r2SCAN+rVV10 predicts that InSbTe3 (Pnma) has an incompressibility of 18 GPa.

r2SCAN+rVV10 predicts that C26H40P2 (P-1) has an incompressibility of 11 GPa.

r²SCAN gives ZrCoCd (Cmcm) an incompressibility of 97 GPa.

r2SCAN+U+rVV10 gives Mn3PtO8 (R-3m) an incompressibility of 80 GPa.

r²SCAN gives Mg2Rh2Ge (Immm) an incompressibility of 107 GPa.

PBEsol predicts that VCuSe2 (P63mc) has an incompressibility of 106 GPa.

r2SCAN+rVV10 gives Ba2AlSbSe5 (Cmc21) an incompressibility of 41 GPa.

r²SCAN predicts that Pd5PtCu4 (P4/mmm) has an incompressibility of 184 GPa.

r²SCAN gives PtAlSi (P42/mmc) an incompressibility of 166 GPa.

r²SCAN gives VCrNiIr (Pmmm) an incompressibility of 209 GPa.

r2SCAN+rVV10 predicts that CuAl5 (P4/mmm) has an incompressibility of 104 GPa.

r2SCAN+rVV10 predicts that lead metavanadate (C2/m) has an incompressibility of 49 GPa. When PbV2O6 (Pnma) is measured, the bulk modulus is 86.1 GPa (synchrotron powder X-ray diffraction under pressure in neon).

r²SCAN gives BaMg2Pd (Cmcm) an incompressibility of 33 GPa.

r²SCAN gives LaCo2Zn2 (I4/mmm) an incompressibility of 104 GPa.

PET-OMat-S (machine-learned potential) predicts that VIr2Ni2 (C2/m) has an incompressibility of 255 GPa.

r²SCAN predicts that MnCoB2 (Amm2) has an incompressibility of 234 GPa.